Calculated properties

Crystal; Space group; Case; experiment; Functional; Result
CSi₇; P4̄m2; -; -; DFT (PBEsol); "frequency of the lowest Γ-point optical mode (negative values denote imaginary frequencies) 103.7 cm-1; αV/3 (300 K) 2.534 ppm/°C; heat-capacity-weighted average of the mode Grüneisen parameters at 300 K 0.441; Cp at 300 K 154.88 J/(mol K); entropy at 298.15 K 145.04 J/(mol K)"
cobalt zirconium silicide Co₂ZrSi₂; I4/mmm; under 10 GPa pressure; -; DFT (PBEsol); "frequency of the lowest Γ-point optical mode (negative values denote imaginary frequencies) 192.6 cm-1; αV/3 (300 K) 5.854 ppm/°C; heat-capacity-weighted average of the mode Grüneisen parameters at 300 K 1.537; Cp at 300 K 105.85 J/(mol K); entropy at 298.15 K 105.95 J/(mol K)"
Li2AuSn; F-43m; at 16 GPa; -; PET-OMAD-S (machine-learned potential); "frequency of the lowest Γ-point optical mode (negative values denote imaginary frequencies) 173.4 cm-1; αV/3 (300 K) 9.154 ppm/°C; heat-capacity-weighted average of the mode Grüneisen parameters at 300 K 1.488; Cp at 300 K 86.72 J/(mol K); entropy at 298.15 K 111.36 J/(mol K)"
AuCu3-type YIn3; Pm-3m; -; linear thermal expansion coefficient = 18.2 10⁻⁶/K (293 K, X-ray diffraction); PET-OMAD-S (machine-learned potential); "frequency of the lowest Γ-point optical mode (negative values denote imaginary frequencies) 93.95 cm-1; αV/3 (300 K) 20.77 ppm/°C; heat-capacity-weighted average of the mode Grüneisen parameters at 300 K 2.187; Cp at 300 K 101.56 J/(mol K); entropy at 298.15 K 177.76 J/(mol K)"
scheelite-type BaMoO4; I41/a; -; linear thermal expansion coefficient = 8.53 10⁻⁶/K (powder, 298 to 1273 K, high-temperature X-ray diffraction), heat capacity = 114.7 J/(mol K) (298 K), standard entropy = 144.3 J/(mol K) (298 K); DFT (PBEsol); "frequency of the lowest Γ-point optical mode (negative values denote imaginary frequencies) 74.27 cm-1; αV/3 (300 K) 12.44 ppm/°C; heat-capacity-weighted average of the mode Grüneisen parameters at 300 K 1.194; Cp at 300 K 118.20 J/(mol K); entropy at 298.15 K 151.02 J/(mol K)"
magnesium beryllium selenide MgBeSe₂; P3m1; -; -; DFT (PBEsol); "frequency of the lowest Γ-point optical mode (negative values denote imaginary frequencies) 66.64 cm-1; αV/3 (300 K) 7.042 ppm/°C; linear thermal expansion coefficient perpendicular to the c axis at 300 K 10.41 ppm/°C; αc at 300 K 0.314 ppm/°C; heat-capacity-weighted average of the mode Grüneisen parameters at 300 K 0.717; Cp at 300 K 87.64 J/(mol K)"
2H-GaSb; -; -; "GaSb (F-43m): Grüneisen parameter = 0.75 (high-temperature value, thermal expansion), heat capacity = 48.5 J/(mol K) (298.15 K); GaSb (cubic, F-43m): linear thermal expansion coefficient = 6.7 10⁻⁶/K (298 K); GaSb (zincblende, F-43m): linear thermal expansion coefficient = 6.9 10⁻⁶/K (300 K)"; PET-OMAD-S (machine-learned potential); "frequency of the lowest Γ-point optical mode (negative values denote imaginary frequencies) 39.80 cm-1; αV/3 (300 K) 7.148 ppm/°C; linear thermal expansion coefficient perpendicular to the c axis at 300 K 7.307 ppm/°C; αc at 300 K 6.829 ppm/°C; heat-capacity-weighted average of the mode Grüneisen parameters at 300 K 0.736; Cp at 300 K 47.92 J/(mol K)"
In₃P₂As; I4̄m2; -; -; PET-OMAD-S (machine-learned potential); "frequency of the lowest Γ-point optical mode (negative values denote imaginary frequencies) 55.14 cm-1; αV/3 (300 K) 5.041 ppm/°C; heat-capacity-weighted average of the mode Grüneisen parameters at 300 K 0.639; Cp at 300 K 138.60 J/(mol K); entropy at 298.15 K 207.06 J/(mol K)"
cadmium zinc oxide CdZn₂O₃; I4̄m2; -; -; DFT (PBEsol); "frequency of the lowest Γ-point optical mode (negative values denote imaginary frequencies) 72.45 cm-1; αV/3 (300 K) 2.909 ppm/°C; heat-capacity-weighted average of the mode Grüneisen parameters at 300 K 0.438; Cp at 300 K 123.54 J/(mol K); entropy at 298.15 K 149.82 J/(mol K)"
hcp Tc; -; -; linear thermal expansion coefficient = 7 10⁻⁶/K (hcp, 293 K), linear thermal expansion coefficient = 8.06 10⁻⁶/K (hcp), linear thermal expansion coefficient = 7.06 10⁻⁶/K (hcp, along c), heat capacity = 24.5 J/(mol K); PET-OMAD-S (machine-learned potential); "frequency of the lowest Γ-point optical mode (negative values denote imaginary frequencies) 129.4 cm-1; αV/3 (300 K) 8.309 ppm/°C; linear thermal expansion coefficient perpendicular to the c axis at 300 K 8.945 ppm/°C; αc at 300 K 7.036 ppm/°C; heat-capacity-weighted average of the mode Grüneisen parameters at 300 K 2.452; Cp at 300 K 24.07 J/(mol K)"
cubic BaF₂; Fm3̄m; -; Grüneisen parameter = 1.806 (fluorite, single crystal, 298 K), heat capacity = 71.19 J/(mol K) (298.15 K, evaluated compilation), standard entropy = 96.39 J/(mol K) (298.15 K, evaluated compilation); DFT (PBEsol); "frequency of the lowest Γ-point optical mode (negative values denote imaginary frequencies) 182.0 cm-1; αV/3 (300 K) 18.13 ppm/°C; heat-capacity-weighted average of the mode Grüneisen parameters at 300 K 1.698; Cp at 300 K 71.67 J/(mol K); entropy at 298.15 K 95.46 J/(mol K)"
rutile SnO₂; P4₂/mnm; starting from orthorhombic Pnnm; linear thermal expansion coefficient = 4 10⁻⁶/K (tetragonal), linear thermal expansion coefficient = 4 10⁻⁶/K (rutile, in the basal plane), linear thermal expansion coefficient = 3.92 10⁻⁶/K (cassiterite, single crystal, along c, 313 K), Grüneisen parameter = 0.88, heat capacity = 53.2 J/(mol K) (298.15 K); DFT (PBEsol); "frequency of the lowest Γ-point optical mode (negative values denote imaginary frequencies) 102.8 cm-1; αV/3 (300 K) 3.444 ppm/°C; linear thermal expansion coefficient perpendicular to the c axis at 300 K 3.146 ppm/°C; αc at 300 K 4.041 ppm/°C; heat-capacity-weighted average of the mode Grüneisen parameters at 300 K 0.752; Cp at 300 K 56.61 J/(mol K)"
AuAg; P4/mmm; -; Au0.5Ag0.5 (alloy, Fm-3m): linear thermal expansion coefficient = 16.4 10⁻⁶/K (273 to 373 K, weighing in water at several temperatures); PET-OMAD-S (machine-learned potential); "frequency of the lowest Γ-point optical mode (negative values denote imaginary frequencies) 99.04 cm-1; αV/3 (300 K) 14.18 ppm/°C; heat-capacity-weighted average of the mode Grüneisen parameters at 300 K 2.370; Cp at 300 K 50.24 J/(mol K); entropy at 298.15 K 88.36 J/(mol K)"